Q: What does r²SCAN give for AuTiSi (Pnma, #62)?
A: The distance to the convex hull is 48 meV atom⁻¹, the cohesion energy is 4.74 eV atom⁻¹, the total density of states (TDOS) at E_F is 0.61 per eV per atom, the bare Sommerfeld coefficient is 4.29 mJ/(mol K²), the mass density is 9.60 g/cm3 and the formation energy with SOC is -0.514 eV atom⁻¹.

Q: What does r²SCAN give for Li2ScOsO6 (P21/c)?
A: The distance to the convex hull is 45 meV atom⁻¹, the cohesion energy is 5.33 eV atom⁻¹, the total density of states (TDOS) at E_F is 0.30 per eV per atom, the bare Sommerfeld coefficient is 7.1 mJ/(mol K²), the mass density is 5.58 g/cm3 and the formation energy with SOC is -2.101 eV atom⁻¹.

Task: estimate the r²SCAN result for AuMn2C (R-3m, #166).
Answer: distance to the convex hull 153 meV atom⁻¹, cohesion energy 4.48 eV atom⁻¹, total density of states (TDOS) at E_F 0.32 per eV per atom, bare Sommerfeld coefficient 3.04 mJ/(mol K²), mass density 10.79 g/cm3 and formation energy with SOC -0.113 eV atom⁻¹

Task: estimate the r²SCAN result for C49 zirconium disilicide (ZrSi2).
Answer: distance to the convex hull 0.0 meV atom⁻¹, cohesion energy 5.67 eV atom⁻¹, total density of states (TDOS) at E_F 0.21 per eV per atom, bare Sommerfeld coefficient 1.50 mJ/(mol K²) and mass density 4.87 g/cm3
In experiments on it, the density is 4.9 g/cm³ (theoretical density).

Q: What does a learned potential, harmonic, at constant volume, without any electrons' part, on a structure that the potential relaxed and DFT didn't give for Zn2SrSb2 (P-3m1, #164)?
A: The harmonic heat capacity at 298 K by a learned potential is 121.0 J/(mol K).

Task: estimate the r²SCAN result for clinopyroxene MgGeO3 (C2/c).
Answer: mean atomic volume V_at (T = 300 K) 11.01 Å3/atom, mass density at 300 K 4.37 g/cm3, static bulk modulus B_0 124 GPa, bulk modulus (0 K) 119 GPa, bulk modulus (300 K) 116 GPa and constant-pressure heat capacity at 300 K 90.0 J/(mol K)
Experiment gives it a volume of 10.88 Å³/atom (293 K, diffraction) and a bulk modulus of 127 GPa (high-clinoenstatite, powder, 298 K, Birch-Murnaghan fit with K' fixed at 4, high-pressure XRD). Experiment gives MgGeO3 (ilmenite, R-3) a density of 4.97 g/cm³.

Q: What does r²SCAN give for ZrAl3 (zirconium trialuminide) (Pmmn, #59)?
A: The distance to the convex hull is 43 meV atom⁻¹, the cohesion energy is 4.60 eV atom⁻¹, the total density of states (TDOS) at E_F is 0.30 per eV per atom, the bare Sommerfeld coefficient is 2.80 mJ/(mol K²) and the mass density is 4.12 g/cm3.
In experiments on ZrAl3 (I4/mmm), the density is 4.098 g/cm³ (X-ray density). In experiments on ZrAl3 (tetragonal, I4/mmm), the Sommerfeld coefficient is 2.7 mJ/(mol K²).

Q: What does GGA-PBEsol give for Te (tellurium) (C2, #5)?
A: The average linear thermal expansion coefficient at 300 K is 14.37 ppm/°C, the mode-averaged Grüneisen parameter at T = 300 K is 1.128, the isobaric heat capacity C_p at T = 300 K is 24.89 J/(mol K) and the entropy (298.15 K) is 48.76 J/(mol K).
Measurements on Te (P3121) find a Grüneisen parameter of 1.28 (298 K). Measurements on Te (hexagonal, P3121) find a linear thermal expansion coefficient of 16.8 10⁻⁶/K and a heat capacity of 25.5 J/(mol K). Measurements on Te (trigonal, P3121) find a standard entropy of 49.7 J/(mol K) (298 K).

Task: estimate the r²SCAN result for chalcopyrite copper aluminum selenide (CuAlSe2).
Answer: average linear thermal expansion coefficient at 300 K 7.944 ppm/°C, mode-averaged Grüneisen parameter at T = 300 K 0.986, isobaric heat capacity C_p at T = 300 K 92.32 J/(mol K) and entropy (298.15 K) 133.00 J/(mol K)

Q: What does r²SCAN give for Ti8Bi (I4/mmm)?
A: The distance to the convex hull is 28 meV atom⁻¹, the cohesion energy is 4.47 eV atom⁻¹, the total density of states (TDOS) at E_F is 1.02 per eV per atom, the bare Sommerfeld coefficient is 21.60 mJ/(mol K²), the mass density is 6.05 g/cm3 and the formation energy with SOC is -0.043 eV atom⁻¹.

Q: What does r²SCAN give for Ir3Rh3Zr2 (Pmmm, #47)?
A: The distance to the convex hull is 0.0 meV atom⁻¹, the cohesion energy is 6.91 eV atom⁻¹, the total density of states (TDOS) at E_F is 0.68 per eV per atom, the bare Sommerfeld coefficient is 12.88 mJ/(mol K²), the mass density is 14.47 g/cm3 and the formation energy with SOC is -0.769 eV atom⁻¹.

Q: What does r2SCAN+rVV10 give for AuCsO (I4/mmm, #139)?
A: The Cv (T = 50 K) is 36.0 J/(mol K), the Cv (T = 100 K) is 49.2 J/(mol K), the Cv (T = 200 K) is 60.9 J/(mol K), the Cv (T = 298 K) is 66.9 J/(mol K), the Cv (T = 600 K) is 72.3 J/(mol K) and the Cv (T = 1000 K) is 73.8 J/(mol K).